Calculated properties

SrGeN2 (P21/c)
functional: r2SCAN meta-GGA
formation energy: -0.70 eV/atom

NiFe3O5F (C2)
functional: r2SCAN+U
formation energy: -1.73 eV/atom

K$_{2}$Sc$_{2}$SnSe$_{6}$ (C2/m)
functional: r2SCAN+rVV10
formation energy: -1.48 eV/atom

W$_{2}$Fe$_{3}$Si (P6$_{3}$/mmc)
functional: MACE-MPA-0 (machine-learned potential)
formation energy: -0.26 eV/atom

La$_{6}$Pb$_{2}$C (Fm$\bar{3}$m)
functional: r2SCAN meta-GGA
formation energy: -0.53 eV/atom

TiMo$_{2}$AlN$_{4}$ (P3m1)
functional: HSE06 hybrid DFT
remark: doubtful: it includes the strain energy of another functional's geometry
formation energy: -0.74 eV/atom

RuOs$_{2}$Pd$_{4}$ (C2/m)
functional: r2SCAN meta-GGA
formation energy: 0.19 eV/atom

AlGa$_{2}$NAs$_{2}$ (Imm2)
functional: DFT (PBEsol)
formation energy: -0.30 eV/atom

Co$_{2}$Mn$_{3}$O$_{8}$ (Pmn2$_{1}$)
functional: r2SCAN+U
formation energy: -1.72 eV/atom

NaLa2PaO6 (R3)
functional: r2SCAN meta-GGA
formation energy: -3.46 eV/atom

LaOF (P4/nmm)
functional: r2SCAN+rVV10
formation energy: -4.18 eV/atom
experimental value: LaOF (R-3m): formation enthalpy = -1211 kJ/mol, or -4.184 eV/atom (powder, 298 K, oxide melt drop solution calorimetry)

SrCaAl (Cmcm)
functional: r2SCAN meta-GGA
formation energy: -0.15 eV/atom